DFT results

formula  symmetry  case  experiment  theory  result
tetragonal Pd$_{2}$Ba$_{3}$O$_{7}$  No. 139  -  -  DFT-r2SCAN  K$_{0}$ 117 GPa
tetragonal NbSrLiO$_{4}$  No. 82  -  -  DFT-r2SCAN  net magnetic moment μ 0.00 μB per atom
trigonal Zn$_{2}$Li$_{6}$Si  No. 164  -  -  DFT-PBE  ρ 2.48 g/cc; cohesive energy (E$_{coh}$) 2.04 eV atom⁻¹; DOS at the Fermi level 0.34 per eV per atom
tetragonal PtNa$_{2}$H$_{4}$  No. 139  -1% (001) biaxial strain  -  DFT-PBEsol  lattice strain perpendicular to the (001) planes 0.568 %
delafossite AgInO2  R-3m  -  smallest direct gap 3.0 eV (3-layer polytype, powder, diffuse reflectance)  HSE06@PBE  calculated smallest direct gap 2.528 eV
monoclinic Al$_{2}$Ni$_{3}$Sr$_{5}$O$_{14}$  No. 5  -  -  DFT-r2SCAN  net magnetic moment μ 0.00 μB per atom
orthorhombic Cu$_{2}$GeTe$_{3}$  No. 44  -  -  DFT-r2SCAN  hyperbolic bandwidth 0.00 eV; CIE 1976 a,b chroma 4; lightness in CIE L*a*b* colour space 64; red–green coordinate a* -3; b* value -2; minimum principal-axis plasma energy ħω_p,min 1.21 eV
orthorhombic KSiF$_{5}$·H$_{2}$O  No. 67  -  -  DFT-HSE06  calculated min. direct gap 9.22 eV